Calculated properties

Ca3Pt2In2 (Pbcm) by DFT (r2SCAN) -> V/N 25 Å³/atom
cubic RuSe2 by DFT (r2SCAN) -> V/N 18 Å³/atom; vs observed: volume 17.41 Å³/atom (diffraction)
SnTl5Ca6 (Cmmm, No. 65) by DFT (r2SCAN) -> V/N 29 Å³/atom
Ir2Bi2O7 pyrochlore, uniaxial strain ∥ [111]: -1.6% by PET-MAD-S 1.6 (machine-learned potential) -> V/N 13 Å³/atom
normal spinel Ga2MnO4 by r2SCAN+rVV10 -> V/N 11 Å³/atom
In4GaScN6 (Pmm2) by GFN1-xTB (tight binding) -> V/N 13 Å³/atom
GaAg2Ca3 (P4/mmm, No. 123) by DFT (r2SCAN) -> V/N 25 Å³/atom
Zn2Sc3Sr (P4/mmm, No. 123) by DFT (r2SCAN) -> V/N 24 Å³/atom